Simulation summary

formula	symmetry	method	remark	result	experiment
AlLiGeTe4	I-4	hybrid DFT (HSE06)	-	theoretical smallest valence-to-conduction band separation at the same k-point 2.12 eV	-
AgCsGeF6	P312	r2SCAN+rVV10	-	theoretical smallest valence-to-conduction band separation at the same k-point 3.47 eV	-
PuCu2Cs2O6	R-3m	hybrid DFT (HSE06)	-	theoretical smallest valence-to-conduction band separation at the same k-point 1.58 eV	-
KMn2Cl6	C2/m	hybrid DFT (HSE06)	-	theoretical smallest valence-to-conduction band separation at the same k-point 0.70 eV	-
IrRhBaO6	P312	hybrid DFT (HSE06)	-	theoretical smallest valence-to-conduction band separation at the same k-point 0.63 eV; theoretical band gap with SOC 0.00 eV	-
MgSr2P2	Cmc21	HSEsol	-	theoretical smallest valence-to-conduction band separation at the same k-point 2.14 eV; theoretical band gap with SOC 1.88 eV; calculated density 3.32 g/cm^3; energy relative to the most stable decomposition products -32 meV/atom	-
PdS2O7	P21/c	hybrid DFT (HSE06)	-	theoretical smallest valence-to-conduction band separation at the same k-point 3.60 eV	-
InNaCs2I4	P2/m	r2SCAN+rVV10	-	theoretical smallest valence-to-conduction band separation at the same k-point 3.07 eV; theoretical band gap with SOC 2.85 eV	-
BiAgP2S6	P-1	hybrid DFT (HSE06)	-	theoretical smallest valence-to-conduction band separation at the same k-point 2.13 eV; theoretical band gap with SOC 1.56 eV; theoretical minimum direct band gap with spin-orbit coupling 1.78 eV	band gap 1.7 eV (powder, 295 K, diffuse reflectance)
ZnZrPN	R-3m	hybrid DFT (HSE06)	-	theoretical smallest valence-to-conduction band separation at the same k-point 1.74 eV; theoretical band gap with SOC 0.58 eV	-
C10H14O2	Cc	r2SCAN+rVV10	-	theoretical smallest valence-to-conduction band separation at the same k-point 5.01 eV	-
RhCuNa2Cl6	R3	hybrid DFT (HSE06)	-	theoretical smallest valence-to-conduction band separation at the same k-point 2.24 eV; theoretical band gap with SOC 1.91 eV	-
cubic perovskite potassium nickel trifluoride	-	r2SCAN0	-	theoretical smallest valence-to-conduction band separation at the same k-point 8.30 eV	band gap 6.2 eV (cubic perovskite, approximate value)
C10H14N4O2	Cc	hybrid DFT (HSE06)	-	theoretical smallest valence-to-conduction band separation at the same k-point 4.74 eV; theoretical band gap with SOC 4.74 eV	-
silver cyanide	R3m	HSE06+D3	-	theoretical smallest valence-to-conduction band separation at the same k-point 4.89 eV; calculated density 4.15 g/cm^3; energy relative to the most stable decomposition products 581 meV/atom	density 3950 kg/m³ (298 K)
CdHgSi2As4	I-4	hybrid DFT (HSE06)	-	theoretical smallest valence-to-conduction band separation at the same k-point 0.96 eV	-
RaH4S3	Pmc21	hybrid DFT (HSE06)	-	theoretical smallest valence-to-conduction band separation at the same k-point 4.81 eV; theoretical band gap with SOC 4.74 eV; theoretical minimum direct band gap with spin-orbit coupling 4.74 eV	-
mercurous sulphate	P2/c	hybrid DFT (HSE06)	-	theoretical smallest valence-to-conduction band separation at the same k-point 4.02 eV; theoretical band gap with SOC 3.15 eV	-
C7H9AuCl2N	C2/m	hybrid DFT (HSE06)	-	theoretical smallest valence-to-conduction band separation at the same k-point 2.41 eV; theoretical band gap with SOC 2.28 eV; theoretical minimum direct band gap with spin-orbit coupling 2.34 eV	-
KMgMoF6	Imma	hybrid DFT (HSE06)	-	theoretical smallest valence-to-conduction band separation at the same k-point 4.02 eV	-
AlNa4Si7ON11	P31	hybrid DFT (HSE06)	-	theoretical smallest valence-to-conduction band separation at the same k-point 5.38 eV	-
ZrSrN2	R-3m	r2SCANh	-	theoretical smallest valence-to-conduction band separation at the same k-point 1.72 eV; theoretical band gap with SOC 1.16 eV; calculated density 5.92 g/cm^3; energy relative to the most stable decomposition products -88 meV/atom	-
Fr3KTe2O8	P-3m1	hybrid DFT (HSE06)	-	theoretical smallest valence-to-conduction band separation at the same k-point 4.73 eV; theoretical band gap with SOC 4.62 eV; theoretical minimum direct band gap with spin-orbit coupling 4.62 eV	-
In2HoCsBr6	R3	hybrid DFT (HSE06)	4f levels left out	theoretical smallest valence-to-conduction band separation at the same k-point 4.08 eV	-